1. cubic Laves phase LuAl2 (Fd-3m): r2SCAN+D4 unit cell dimension a 7.680 angstrom; vs experiment: a = 7.744 Å (powder XRD)
2. rhombohedral InScSe2 (R-3m): HSE06+SOC thermopower S (undoped, c direction, 600 K) 309 μV K⁻¹, thermopower S (undoped, c direction, 900 K) 246 μV K⁻¹
3. monoclinic diyttrium trichloride (C2/m): r2SCAN+rVV10 nearest-neighbour bond length d(Y–Cl) 2.69 angstrom
4. monoclinic Mg3SSeTe (Cm): rMS-RPBEl calculated E_gap 2.6 eV
5. tetragonal ZnIr4La2Ge3 (P-4m2): HISS electronic density of states near the Fermi level (within about 0.4 eV) 0.428 states/eV per atom
6. P63/mmc Mg(0001) on Pm-3m NbO(100): r2SCAN+rVV10 ideal work of separation 2.00 J/m², shortest distance across the interface 2.47 angstrom, ΔΦ (film relative to the substrate) 0.816 eV
7. tetragonal ZnCdGe2P4 (I-4), Sb-on-Ge substitution (Sb_{Ge}), site 2d at 0 0.5 0.75: r2SCAN with HSE06 band edges photoluminescence linewidth at 300 K for recombination of a valence-band hole with the defect in charge state 0 0.29 eV
8. zinc blende aluminium antimonide: r2SCAN+SOC Seebeck coefficient at zero doping and T = 900 K -117 μV K⁻¹